Simulation summary

crystal, space group, case, experiment, theory, remark, result
Na3LiTh2Se6, #12, -, -, r2SCAN + spin-orbit coupling, -, valence-band spin splitting 0.00 meV; spin-splitting parameter α of the valence band 0.00 eV Å; conduction-band spin splitting 0.00 meV; linear spin-splitting coefficient of the conduction band 0.00 eV Å
VP2, #12, -, -, r2SCAN, -, shear modulus G 130 GPa; Young's modulus (Y) 308 GPa
BaCu3InS4, #40, "antimony atom occupying a sulfur lattice site (site 1 of 3), 1 out of 16", undoped BaCu3InS4 (Ama2): band gap 2.02 eV (UV-vis diffuse reflectance), r2SCAN, -, calculated largest eigenvalue gap in the neighborhood of the Fermi level 1.022 eV; calculated electronic gap between occupied and empty levels 0.000 eV
HfIn2, #141, -, -, WC, -, DOS near EF (about ±0.4 eV) 0.389 states/eV per atom
4H-SiC, -, "manganese atom occupying a carbon lattice site, Wyck. 2a, frac. coords. 0 0 0.19, most defect-favoring growth limit", -, r2SCAN with HSE06 band edges, -, ΔEf(q = +3) with the Fermi energy at the VBM 3.00 eV; ΔEf(q = +2) with the Fermi energy at the VBM 2.78 eV; ΔEf(q = +1) with the Fermi energy at the VBM 4.12 eV; ΔEf(q = 0) with the Fermi energy at the VBM 6.18 eV; ΔEf(q = -1) with the Fermi energy at the VBM 8.87 eV
CdInSbTe, #29, -, -, r2SCAN+rVV10, -, density 5.71 g/cm3; E_hull (compound itself excluded from the hull) 22 meV atom⁻¹; energy of cohesion 2.66 eV atom⁻¹
Si2H2S3, #114, -, -, r2SCAN+rVV10, -, electron effective mass m* 0.97 mₑ
C17H17N3OS, P-1, -, -, r2SCAN+rVV10, -, O-site Vzz -13.1 ×10²¹ V/m²; electric field gradient asymmetry η at the oxygen nucleus 0.60; O quadrupolar coupling constant CQ (absolute value) 8.08 MHz; highest NQR transition frequency for O 2.29 MHz; S-site Vzz 16.1 ×10²¹ V/m²; electric field gradient asymmetry η at the sulfur nucleus 0.62
antimony replacing germanium at the interface between NiGe(212) and Ge(001), -, sheet concentration of 1.55×10¹⁴ atoms/cm², -, r2SCAN, the Fermi level reaches a band edge; an idealized interface; this method failed its lab check, Schottky barrier height for electrons 0.25 eV; hole Schottky barrier height 0.11 eV
W2Nb, Cmmm, on the lattice of W2Re, -, HSE06, without LO-TO splitting, highest Γ-point phonon frequency 291 cm^-1
TaMnRuSn, #216, 600 K, -, r2SCAN, -, cubic force at classical thermal amplitudes (% of harmonic) 15; four-phonon percentage of the total scattering rate of heat-carrying phonons 7; off-diagonal contribution to lattice thermal conductivity in percent 1
K3As2Br6Cl3, #164, -, -, r2SCAN+rVV10, -, Br quadrupolar coupling constant CQ (absolute value) 300 MHz; highest NQR transition frequency for Br 150 MHz; Cl-site Vzz 13.2 ×10²¹ V/m²; electric field gradient asymmetry η at the chlorine nucleus 0.04; Cl quadrupolar coupling constant CQ (absolute value) 26.0 MHz; highest NQR transition frequency for Cl 13.0 MHz
Sc5HfIn4, #123, -, -, r2SCAN, -, scandium 3d density of states at the Fermi energy per eV per scandium atom 0.74; hafnium 5d density of states at the Fermi energy per eV per hafnium atom 0.77; indium 5s density of states at the Fermi energy per eV per indium atom 0.022; indium 5p density of states at the Fermi energy per eV per indium atom 0.15
Lu3Co2Ge7, #65, -, -, "r2SCAN, harmonic", -, "frequency of the lowest-lying optic mode at the Brillouin-zone centre (r²SCAN, imaginary taken as negative) 32 cm^-1; r2SCAN wavenumber of the highest optical mode at Γ excluding the non-analytical term 316 cm^-1; r2SCAN frequency of the softest cell-doubling mode (imaginary shown as negative) -40 cm^-1; phonon ω_min (r2SCAN, negative if imaginary, else 0) -40 cm^-1; r²SCAN maximum phonon frequency ω_max 331 cm^-1"
La2EuS4, I-42d, at 600 K, -, r2SCAN, -, median free path ℓ of the phonons that carry heat 16 nm; median heat-carrier speed 2.3 km s⁻¹; median phonon lifetime (heat-carrying modes) 6.9 ps
MgCdSe2, R3m, "(11-20) surface, ending in MgCdSe2 over MgCdSe2", -, r2SCAN+rVV10, -, mean of the two principal surface stresses (tension positive) 0.2 N/m
Ba(ClO3)2·H2O, #15, "nitrogen atom occupying an oxygen lattice site, 8f site, fractional coordinates 0.12, 0.36, 0.12", -, r2SCAN with HSE06 band edges, -, "ZPL (e⁻ capture at q = 0) 4.20 eV; mean energy of the phonons coupled to electron capture by a center of charge 0 90 meV; PL peak position for radiative electron capture by the 0 charge state 2.96 eV; PL FWHM (300 K, electron capture, initial charge 0) 0.81 eV"
Sr4SnSe5, #79, holes, -, HSE06 + spin-orbit coupling, -, (S²σ/τ)_max at T = 300 K 25 ×10¹⁰ W/(m K² s); (S²σ/τ)_max at T = 600 K 35 ×10¹⁰ W/(m K² s); (S²σ/τ)_max at T = 900 K 38 ×10¹⁰ W/(m K² s)
ScHf5N4(11-2) surface, #12, -, -, LDA, -, work function φ 3.4 eV
Ge4As2Te7, #166, -, -, r2SCAN+rVV10, -, cell volume per atom 27 A^3/atom
CoNi5Pt6, #65, -, -, r2SCAN, -, plasma frequency ωp 6.48 eV; rms band velocity at the Fermi level 4.97 ×10⁵ m/s; ρ0λ product 7.12 ×10⁻¹⁶ Ω m²; minimum plasma frequency 6.34 eV; plasma frequency along the direction where it is highest 6.58 eV; resistivity scaling figure of merit ρλ for the best axis 7.03 ×10⁻¹⁶ Ω m²
MnCuAl, #129, -, -, HSE12, -, DOS near EF (about ±0.2 eV) 0.377 states/eV per atom
TiIn2, #123, -, -, r2SCAN, -, density 7.03 g/cm3
Sr5C2Te, #44, -, -, r2SCAN, -, cell volume per atom 38 A^3/atom
C9H11MnN9O2, #15, -, -, r2SCAN+rVV10, -, Mn-site Vzz 1.54 ×10²¹ V/m²; electric field gradient asymmetry η at the manganese nucleus 0.40; Mn quadrupolar coupling constant CQ (absolute value) 12.3 MHz; highest NQR transition frequency for Mn 3.59 MHz; O-site Vzz 19.8 ×10²¹ V/m²; electric field gradient asymmetry η at the oxygen nucleus 0.69
Ba2ZnAs2, #72, -, -, strained cells' stresses (r2SCAN+rVV10), -, longitudinal modulus used as AMSET input 73 GPa
TbNi(SO4)(OH)3, #62, -, -, r2SCAN+U, -, closest H–O contact distance 0.97 angstrom; closest S–O contact distance 1.47 angstrom; closest Ni–O contact distance 2.02 angstrom; closest Tb–O contact distance 2.29 angstrom
HfTiS6, #6, -, -, r2SCAN + spin-orbit coupling, "The undoped crystal's own electrons and holes change the coefficient by 10 μV/K or more up to 10¹⁹ per cm³ at 900 K, and the second set's often at heavier doping and lower temperature too. Those values hang on the gap, and on giving electrons and holes the same relaxation time. r2SCAN usually makes a gap too narrow. HSE06 gives these bands a gap of 1.46 eV", undoped Seebeck coefficient at 600 K 44 uV/K; undoped Seebeck coefficient at 900 K 47 uV/K
GeAs2O7, #176, at the lattice parameters of SiAs2O7, -, HSE06+BSE, -, binding energy E_bind of the lowest momentum-direct exciton 0.666 eV; real part of the complex refractive index at 589 nm with excitonic effects 1.829
TiRuTaVO8, #44, -, -, PBEsol, doubtful: the cell and its end members may not have kept one structure, alloy formation enthalpy from the Imm2 parent compounds Ti2TaVO8 and Ru2TaVO8 26.81 meV atom⁻¹
RbY2TlSe4, #187, under biaxial strain of +2% in the (11-20) plane, -, SG4, -, cell volume per atom 29 A^3/atom
BaPtAuSn2, #129, -, -, r2SCAN, -, occupation n_5s per Sn atom 1.6; EF-referenced center of mass of the occupied Sn 5s partial DOS -7.41 eV; occupation n_5p per Sn atom 3.0; EF-referenced center of mass of the occupied Sn 5p partial DOS -2.88 eV